{"formula": "LaAg₂Al₃", "sg": "P6/mmm", "xc": "HSE12s", "lowest zone-centre optic mode frequency (negative when imaginary) [1/cm]": 89.28}
{"formula": "Y4BSeS2", "sg": "I-4m2", "xc": "DFT-r2SCAN", "optical dielectric constant (real part, 633 nm)": 2.2, "imaginary part of the dielectric function at 633 nm": 6.5}
{"formula": "zirconium dioxide", "case": "slab model of the (001) surface, roughly 8 Å in thickness, outermost O sites occupied by Se", "xc": "DFT-PBEsol", "computed Eg^dir [eV]": 0.901}
{"formula": "amorphous O₆₀Ga₄₀", "case": "Hf substitutional on Ga, averaged over sites, EF = E_VBM, μ_Hf from hcp Hf and μ_Ga from α-Ga", "xc": "DFT-r2SCAN", "remark": "the same calculation in HSE06 failed its lab check; a learned potential made the glass", "defect formation enthalpy in charge state +1 [eV]": -5.95, "defect formation enthalpy in charge state -1 [eV]": 0.26}
{"formula": "Hg₃Te₂Cl₂", "sg": "I2₁3", "case": "neutral missing Te atom, in the tellurium-rich limit", "xc": "r²SCAN+rVV10", "defect formation energy [eV]": 1.53}
{"formula": "BaSr₂BiN", "sg": "P4/mmm", "xc": "DFT-HSE06", "computed electronic band gap [eV]": 0.44}
{"formula": "HfTaAlC", "sg": "P-6m2", "xc": "DFT-r2SCAN", "D(EF) [per eV per atom]": 0.33}
{"formula": "BaNd₂CoS₅", "sg": "I4/mcm", "case": "evaluated at temperature T = 300 K", "xc": "DFT-r2SCAN", "lattice thermal conductivity along the a axis [W/mK]": 1.5, "phonon thermal conductivity along b [W/mK]": 1.5, "c-axis lattice thermal conductivity [W/mK]": 1.6}
{"formula": "Ba₂LaSbO₆", "sg": "C2/m", "case": "n-type conduction", "xc": "r²SCAN with spin–orbit coupling", "Seebeck coefficient S at T = 600 K and doping concentration 1e+18 cm⁻³ [μV/K]": -574, "Seebeck coefficient S at T = 600 K and doping concentration 1e+19 cm⁻³ [μV/K]": -380, "Seebeck coefficient S at T = 600 K and doping concentration 1e+20 cm⁻³ [μV/K]": -210, "Seebeck coefficient S at T = 600 K and doping concentration 1e+21 cm⁻³ [μV/K]": -94}
{"formula": "BaIrAl2", "sg": "Cmcm", "xc": "PBEsol with spin–orbit coupling", "superconducting gap parameter Δ [meV]": 0.053, "London magnetic penetration depth [nm]": 74, "ξ [nm]": 1200, "electronic heat capacity coefficient renormalised by electron-phonon coupling [mJ/(K² mol of formula units)]": 6.6, "D(EF) including both spins [per eV per atom]": 0.49, "plasma frequency [eV]": 3.2}
{"formula": "CaPuO₄", "sg": "R3̄m", "case": "(112̄0) slab, 5.8 Å thick film", "xc": "DFT-r2SCAN", "remark": "doubtful", "D(E) averaged from about 0.2 eV below to about 0.2 eV above EF [states/eV per atom]": 0.339, "spin polarization near EF [%]": 100}
{"formula": "Cs₂Te₅", "sg": "Cmcm", "xc": "r²SCAN+rVV10 shifted to the HSE06 gap", "refractive index in the long-wavelength limit": 3.20, "high-frequency dielectric constant": 10.2, "refractive index at a wavelength of 589 nm": 3.83, "double refraction at long wavelengths": 0.360, "optical anisotropy Δn (589 nm)": 2.155, "direct optical absorption onset E_onset at 1 μm⁻¹ [eV]": 1.35}
{"formula": "Li₄Ca₂MgSi₂N₆", "sg": "C2/m", "case": "missing Li atom", "xc": "r²SCAN with HSE06 band edges", "remark": "further charges may be stable", "E_ZPL (electron capture, initial charge 0) [eV]": 3.83, "Franck–Condon shift for electron capture at charge 0 [eV]": 0.81, "mean phonon energy ħω for electron capture at q = 0 [meV]": 72, "HR factor S, lower limit (e⁻ capture, charge state 0)": 11.4, "classical NMP barrier (e⁻ capture, initial charge state 0) [eV]": 2.79, "luminescence band maximum for radiative capture of an electron by the defect with charge 0 [eV]": 3.01}
{"formula": "C10H8F5O4Re", "sg": "P-1", "xc": "r²SCAN+rVV10", "electron density-of-states effective mass [m₀]": 14, "electron effective density of states (Nc) at 300 K [cm⁻³]": 1.2e+21, "energy separation to the next conduction band [eV]": 0.08, "mdh* [m₀]": 20, "effective density of states in the valence band at 300 K [cm⁻³]": 2.2e+21, "energy separation between the two highest valence bands [eV]": 0.00}
{"formula": "V6Si5", "sg": "Ibam", "xc": "DFT-r2SCAN", "max. phonon frequency [1/cm]": 515, "average phonon frequency ⟨ω⟩ [1/cm]": 292, "ΘD from the first moment of the phonon DOS [K]": 560, "width of the largest phonon bandgap [1/cm]": 0, "zero-point energy [meV per atom]": 54.3, "constant-volume specific heat (Cv, 298 K) [J/(g K)]": 0.516}
{"formula": "C₃₂H₂₈CuN₄O₈", "sg": "P1̄", "xc": "r²SCAN+rVV10 shifted to the HSE06 gap", "refractive index in the long-wavelength limit": 2.08, "high-frequency dielectric constant": 4.31, "refractive index at a wavelength of 589 nm": 2.64, "double refraction at long wavelengths": 0.723, "optical anisotropy Δn (589 nm)": 1.468, "direct optical absorption onset E_onset at 1 μm⁻¹ [eV]": 2.47}
{"formula": "FeZrTe", "sg": "F4̄3m", "xc": "DFT-r2SCAN", "shear modulus [GPa]": 82, "tensile modulus [GPa]": 207}
{"formula": "NaMnSi₂O₆ clinopyroxene", "xc": "MACE-MPA-0 (machine-learned potential)", "mean atomic volume [Å3/atom]": 11.1, "expt.": "volume 10.60 Å³/atom (diffraction)"}
{"formula": "LaTh₂Ru₃", "sg": "Pmmn", "xc": "DFT-r2SCAN", "ΔEf [eV/atom]": -0.39}
{"formula": "Cs₄PuS₄", "sg": "I4̄2m", "xc": "r²SCAN+rVV10", "ΔEf [eV/atom]": -1.49}
{"formula": "Zr4PtAu3", "sg": "Cm", "xc": "DFT-r2SCAN", "ρλ along the worst axis [×10⁻¹⁶ Ω m²]": 25.1, "degree of spin polarization of the current [%]": -1}
{"formula": "NbAgCo₄", "sg": "F4̄3m", "xc": "TM", "remark": "doubtful", "magnetic moment per atom [μ_B/atom]": 0.68}
{"formula": "Nb₆MoCr", "sg": "I4/mmm", "xc": "DFT-r2SCAN", "spectral reflectance R(λ) at 450 nm [%]": 58, "spectral reflectance R(λ) at 550 nm [%]": 59, "spectral reflectance R(λ) at 633 nm [%]": 59, "spectral reflectance R(λ) at 650 nm [%]": 59}
{"formula": "LaHfSbO6", "sg": "P312", "xc": "DFT-r2SCAN", "u_rms,∥c(O, 298 K) [angstrom]": 0.090, "square root of the mean-square displacement (MSD) of O along an axis normal to c at 298 K [angstrom]": 0.086}
{"formula": "K₂CuMnS₄", "sg": "Fddd", "xc": "DFT-r2SCAN", "average volume of potassium atoms by Bader partitioning [Å3]": 21.5, "average volume of copper atoms by Bader partitioning [Å3]": 13.4, "average volume of manganese atoms by Bader partitioning [Å3]": 10.2, "average volume of sulfur atoms by Bader partitioning [Å3]": 31.9}
{"formula": "Y₂Rh₃Ge", "sg": "R3̄m", "xc": "DFT-r2SCAN", "volume-specific absorption cross-section σ_abs/V of a small sphere in H₂O (400–700 nm) [μm²/μm³]": 15, "volume-specific absorption cross-section σ_abs/V of a small sphere in H₂O (700–1350 nm) [μm²/μm³]": 3.6}
{"formula": "ScTiGe", "sg": "P4/nmm", "xc": "DFT-r2SCAN", "magnitude of e²qQ/h at the Ti site [MHz]": 2.16, "frequency of the uppermost Ti NQR line [MHz]": 0.437, "Vzz at the Ge nucleus [×10²¹ V/m²]": -0.52, "ηQ(Ge)": 0.54, "magnitude of e²qQ/h at the Ge site [MHz]": 2.47, "frequency of the uppermost Ge NQR line [MHz]": 0.401}
{"formula": "Cu2HgMnS4", "sg": "I-42m", "xc": "DFT-r2SCAN", "Vzz at the Cu nucleus [×10²¹ V/m²]": -0.59, "ηQ(Cu)": 0.00, "magnitude of e²qQ/h at the Cu site [MHz]": 3.13, "frequency of the uppermost Cu NQR line [MHz]": 1.56, "Vzz at the Mn nucleus [×10²¹ V/m²]": -2.09, "ηQ(Mn)": 0.00}
{"formula": "Cs₃InSb₂", "sg": "Ibam", "xc": "r²SCAN with spin–orbit coupling", "valence-band spin-splitting energy [meV]": 0.00, "valence-band spin-splitting coefficient α [eV Å]": 0.00, "magnitude of the conduction-band spin splitting [meV]": 0.00, "spin-splitting coefficient αCB [eV Å]": 0.00}
{"formula": "barium manganese fluoride", "sg": "Cmc2₁", "xc": "r²SCAN+rVV10", "ΔEf [eV/atom]": -3.58}
{"formula": "HgSiS₃", "sg": "Pnma", "case": "(100) slab", "xc": "DFT-r2SCAN", "remark": "perhaps lowered by a distortion", "surface energy per unit area [J m⁻²]": 0.26}
{"formula": "ZrTiNi₂Ge₄", "sg": "P4mm", "xc": "SevenNet-l3i5 (machine-learned potential)", "lowest zone-centre optic mode frequency (negative when imaginary) [1/cm]": 85.12}